DFT results

| Formula | Space group | Case | Theory | Remark | Energy of formation [eV per atom] | lab value |
|---|---|---|---|---|---|---|
| AgCd2InS4 | I-42m, No. 121 | - | DFT (LDA) | - | -0.6 | - |
| LiPtH3 | Cmcm | - | DFT-r2SCAN | - | -0.3 | - |
| NbCo2 | I41/amd, No. 141 | - | SOGGA | doubtful: it includes the strain energy of another functional's geometry | -0.2 | NbCo2 (Fd-3m): formation enthalpy = -13.7 kcal/mol (298 K) |
| Rb2Sr(SeO4)2 | R-3m | - | DFT-r2SCAN | - | -1.7 | - |
| CoZr2GeTe2 | P-4m2, No. 115 | - | DFT-r2SCAN | - | -0.6 | - |
| Mg3Zn2Se5 | R-3m | - | SOGGA | - | -0.9 | - |
| MnICl | P21/c, No. 14 | - | r2SCAN+U+rVV10 | - | -1.2 | - |
| Ca2Sc2Bi2S | I4/mmm | - | r2SCAN+rVV10 | - | -1.2 | - |
| HoPO4 | P21/c | - | DFT-HSE06 | - | -3.1 | HoPO4 (I41/amd): formation enthalpy = -1972 kJ/mol (powder, 298.15 K, oxide-melt solution calorimetry) |
| NaLiTe | F-43m, No. 216 | - | SevenNet-0 (machine-learned potential) | - | -1.0 | - |
| NiIr | P4/mmm, No. 123 | - | DFT-r2SCAN | - | 0.1 | - |
| Ag5Sn | C2/m, No. 12 | - | DFT-r2SCAN | - | 0.0 | - |
| CeAu2Ge2 | C2/m, No. 12 | - | DFT-r2SCAN | - | -0.6 | - |
| TaZn2Tl | P4/mmm, No. 123 | - | RPA@r2SCAN | - | 0.2 | - |
| YZn5 | P6/mmm | - | DFT-r2SCAN | - | -0.3 | - |
| Hf2ZrTiGe4O16 | Pmm2, No. 25 | - | DFT-PBEsol | - | -2.5 | - |
| Y6NiS4 | Cmcm, No. 63 | - | DFT-r2SCAN | - | -1.7 | - |
| Rb2NaAlCl6 | Fm-3m, No. 225 | - | r2SCAN+rVV10 | - | -2.2 | - |
| MgAg7Zn4 | Cmmm, No. 65 | - | DFT-r2SCAN | - | -0.1 | - |
| RbK2Au3As2 | R-3m, No. 166 | - | r2SCAN+rVV10 | - | -0.6 | - |
| Ag2Ga2SSe3 | C2, No. 5 | - | MS2 | doubtful: it includes the strain energy of another functional's geometry | -0.4 | - |
| LaRh3Cu2 | P6/mmm, No. 191 | - | DFT-r2SCAN | - | -0.4 | - |
| WGa | P4/nmm, No. 129 | - | DFT-r2SCAN | - | 0.1 | - |
| Pd5Se4 | P21/c, No. 14 | - | PET-OMAD-S (machine-learned potential) | - | -0.3 | - |
| CsPbVO4 | P21/m | - | DFT-r2SCAN | - | -2.2 | - |
| Ge3MoO6 | R-3, No. 148 | - | r2SCAN+U | - | -1.7 | - |
| Nd2HgO4 | C2/m, No. 12 | - | DFT-r2SCAN | - | -2.8 | - |
| Cu3Au8Ga2 | P2/m, No. 10 | - | DFT-r2SCAN | - | 0.0 | - |
| C16H16N2O2Pd | P21/c | - | r2SCAN+rVV10 | - | -0.1 | - |
| Ce5Ga2Ge | I4/mcm, No. 140 | - | DFT-r2SCAN | - | -0.6 | - |
| La0.733Y0.267Ir3B2 | P6/mmm | random alloy | DFT-r2SCAN | - | -0.7 | - |
| K2Mg2SbP | P21/m, No. 11 | 2:2 superlattice | AM05 | - | -0.6 | - |